First-principles data

1. TiW$_{10}$Mo$_3$S in P4/nmm: r2SCAN meta-GGA volume 16.0 Å^3/atom
2. Zn$_2$SeO in P$\bar{4}$m2: HISS calculated energy gap 2.05 eV
3. Cs$_2$GeSe$_4$ in P$\bar{1}$, neutral Ge vacancy, 28-atom cell, from the pure elements: DFT (PBEsol) E$_{form}$ 1.72 eV
4. Y$_4$CuPSe$_2$ in P2/m: r2SCAN meta-GGA calculated energy gap 0.00 eV
5. SrCaZnN$_2$ in I4mm, holes in the valence band: r²SCAN + spin-orbit coupling (remark: The undoped crystal's own electrons and holes change the coefficient by 10 μV/K or more up to 10¹⁸ per cm³ at 900 K, and the second set's often at heavier doping and lower temperature too. Those values hang on the gap, and on giving electrons and holes the same relaxation time. r2SCAN usually makes a gap too narrow. HSE06 gives these bands a gap of 1.68 eV) Seebeck coefficient at 600 K and a carrier concentration of 1e+18 cm⁻³ 700 uV/K, Seebeck coefficient at 600 K and a carrier concentration of 1e+19 cm⁻³ 502 uV/K, Seebeck coefficient at 600 K and a carrier concentration of 1e+20 cm⁻³ 306 uV/K, Seebeck coefficient at 600 K and a carrier concentration of 1e+21 cm⁻³ 120 uV/K
6. PdCoO$_2$ delafossite, +1% uniaxial strain along [0001]: DFT (PBEsol) lowest q = 0 optical phonon frequency ν$_{opt}$ (minus sign if imaginary) 159.4 cm^-1, phonon-limited basal-plane resistivity at 300 K 3.034 μΩ-cm, phonon-limited resistivity along the c axis at 300 K 311.7 μΩ-cm, electron-phonon coupling constant λ 0.052, electron MFP at 300 K 47.42 nm [measured: unstrained PdCoO2 (R-3m): resistivity = 1070 μΩ cm (single crystal, along c, 300 K); unstrained PdCoO2 (R-3m): resistivity = 3.65 μΩ cm (in the basal plane, 300 K, four top contacts)]
7. Ba$_2$ZrTe$_2$S$_2$ in I4/mmm: r²SCAN+rVV10 shifted to the HSE06 gap calculated absorption onset relative to the band gap 0.81 eV, direct-transition absorption onset at α = 10 × 10⁴ cm⁻¹ 1.98 eV, optical absorption coefficient for vertical transitions at a wavelength of 589 nm 12 per μm, photovoltaic efficiency limit of a 0.5 μm film from direct optical transitions 9.1 %
8. Mg$_2$Cd$_3$Se$_5$ in I$\bar{4}$m2: r²SCAN+rVV10 and r²SCAN electron–LO-phonon coupling constant α$_e$ 0.560, e⁻ polaron binding energy 16 meV, polaronic electron mass 0.17 m_0, hole–LO-phonon Fröhlich coupling α$_h$ 1.25, hole polaron binding energy 37 meV, hole-polaron mass m$_{pol}$ 0.95 m_0